Simulation summary

Q: What does HSE06 give for Bi substituting for Ge or Si at the CoSi2(001)/Si0.5Ge0.5(001) interface (1.62×10¹⁴/cm²) (remark: the contact is strongly strained; a lone dopant may differ; an idealized interface; the same calculation in r2SCAN failed its lab check)?
A: The segregation energy (from the interior of Si0.5Ge0.5) is -0.80 eV, the segregation energy (from the interior of CoSi2) is -1.58 eV and the partition energy (inside CoSi2 less inside Si0.5Ge0.5) is 0.78 eV.

Task: estimate the r2SCAN+U result for AgCuGaF6 [C2/c].
Answer: largest spin moment within a sphere 0.81 μB

Task: estimate the r2SCAN result for AgCd2PuO6 [R3].
Answer: electron density of states mass 3.7 m_e, effective density of conduction states at 300 K 1.8e+20 per cm³, distance to the next conduction band of its spin 0.27 eV, hole mass 4.6 m_e, hole density of states mass 9.3 m_e and effective density of valence states at 300 K 7.1e+20 per cm³

Task: estimate the r2SCAN result for Ca2Pt [P-62m].
Answer: wavelength (dip in reflectance) 390 nm and reflectance (dip in reflectance) 29 %

As measured, Cr (Im-3m) has a shear modulus of 115 GPa (293 K, isotropic aggregate), a Young's modulus of 290 GPa (wire), a Poisson's ratio of 0.21 (293 K), a C11 of 350 GPa (single crystal, 293 K) and a C12 of 67.8 GPa (single crystal, 300 K).
Task: estimate the rev-vdW-DF2 result for α-chromium.
Answer: isotropic shear modulus 130 GPa, isotropic Young's modulus 325 GPa, isotropic Poisson's ratio 0.250, elastic constant C11 477 GPa, elastic constant C12 87.2 GPa and elastic constant C13 87.2 GPa

Q: What does r2SCAN give for Mg4Au5Sn [P4/mmm]?
A: The volume is 18.3 Å³/atom.

Q: What does BEEF-vdW give for Ba4LiZn3Ge4 [I-42m]?
A: The density of states within about 0.4 eV of the Fermi level is 0.371 states/eV per atom.

Q: What does r2SCAN+rVV10 give for a CuIn2AsTe2(116) slab [I-4m2] (Te termination above CuIn2As)?
A: The tensile surface stress averaged over directions is 0.3 N/m.

Task: estimate the r2SCAN+rVV10 result for a cubic Mo3Si (111)/hexagonal InN (10-10) stack.
Answer: shortest distance across 1.92 Å and interface dipole -0.193 eV

Task: estimate the MGGAC result for Mg2Hg4Se5Te [P3m1].
Answer: calculated band gap 0.21 eV

Task: estimate the r2SCAN result for FrRb2SiF7 [P4/mbm].
Answer: energy above hull 0.0 meV/atom, density 4.76 g/cm³ and formation energy with spin-orbit coupling -3.312 eV/atom

Q: What does PBEsol + spin-orbit coupling give for Y2Ni2Sn [Immm]?
A: The resistivity at 300 K (a) is 29 μΩ cm, the resistivity at 300 K (b) is 50 μΩ cm and the resistivity at 300 K (c) is 33 μΩ cm.

Task: estimate the r2SCAN result for CaPtGa4 [Cmcm].
Answer: plasma frequency 5.00 eV, rms Fermi velocity 7.89 ×10⁵ m/s, resistivity times mean free path 16.5 ×10⁻¹⁶ Ω m², lowest plasma frequency 4.09 eV, highest plasma frequency 5.90 eV and resistivity times mean free path along best axis 12.1 ×10⁻¹⁶ Ω m²

Q: What does r2SCAN with HSE06 band edges give for Ga_S in CaGa2S4 (calcium thiogallate) [Fddd] (32h site at (0.0, 0.34, 0.5)) (remark: further charges may be stable)?
A: The transition level above valence band (-1/-2) is 2.90 eV, the transition level below conduction band (-1/-2) is 1.05 eV, the transition level above valence band (-2/-3) is 3.80 eV and the transition level below conduction band (-2/-3) is 0.15 eV.

Task: estimate the r2SCAN result for TaIr5Al4 [P4/mmm].
Answer: absorption of a small sphere in water (400 to 700 nm) 14 μm²/μm³ and absorption of a small sphere in water (700 to 1350 nm) 7.2 μm²/μm³

Task: estimate the r2SCAN+rVV10 result for a tetragonal IrO2 (101)/monoclinic Al2O3 (100) stack (remark: this method failed a lab check: work of separation).
Answer: work of separation 1.34 J/m²

Task: estimate the r2SCAN + spin-orbit coupling result for electrons in PbS2 (lead(IV) sulfide) [Pa-3] (remark: The undoped crystal's own electrons and holes change the coefficient by 10 μV/K or more up to 10¹⁸ per cm³ at 600 K and up to 10¹⁹ at 900 K, and the second set's often at heavier doping and lower temperature too. Those values, of which some even have their sign reversed, hang on the gap, and on giving electrons and holes the same relaxation time. r2SCAN usually makes a gap too narrow. HSE06 gives these bands a gap of 1.00 eV).
Answer: Seebeck coefficient at 600 K (doping 1e+18 per cm³) -667 μV/K, Seebeck coefficient at 600 K (doping 1e+19 per cm³) -550 μV/K, Seebeck coefficient at 600 K (doping 1e+20 per cm³) -354 μV/K and Seebeck coefficient at 600 K (doping 1e+21 per cm³) -164 μV/K

Task: estimate the HSE06 result for the (01-12) surface of GaAl7O12 [R-3] (ending in half a plane of O over 4 O and 4 Al, from the bulk band edges).
Answer: surface ionization energy 9.54 eV

Task: estimate the HSE06 result for Tl2AgPdF6 [I4/m].
Answer: calculated band gap 0.30 eV

Q: What does r2SCAN+rVV10 give for a trigonal La2O2S (0001)/tetragonal Ba4As2O (001) stack?
A: The work of separation is 0.59 J/m², the shortest distance across is 2.56 Å and the interface dipole is -0.12 eV.

Task: estimate the r2SCAN result for Y on Hf's site in amorphous HfAl2O5 (mean over sites, Fermi level at the valence band's top, against hcp Y and hcp Hf) (remark: the same calculation in HSE06 failed its lab check; a learned potential made the glass).
Answer: formation energy (charge 0) 2.45 eV and formation energy (charge -1) 2.74 eV

Q: What does r2SCAN give for Sr7Y6SeF30 [R-3]?
A: The energy above hull is 0.0 meV/atom, the cohesive energy is 5.82 eV/atom and the density is 5.01 g/cm³.

Task: estimate the r2SCAN result for KCoS2 [P-3m1].
Answer: nearest neighbours (Co–S) 2.31 Å and nearest neighbours (K–S) 3.11 Å

Task: estimate the r2SCAN+rVV10 result for Ca2InSbP [P2_1/m].
Answer: unscreened plasma energy of free electrons 4.06 eV, least unscreened plasma energy over polarisations 0.73 eV, lowest plasmon 13.42 eV, sunlight absorbed by an opaque piece 49 % and width of hyperbolic range 0.31 eV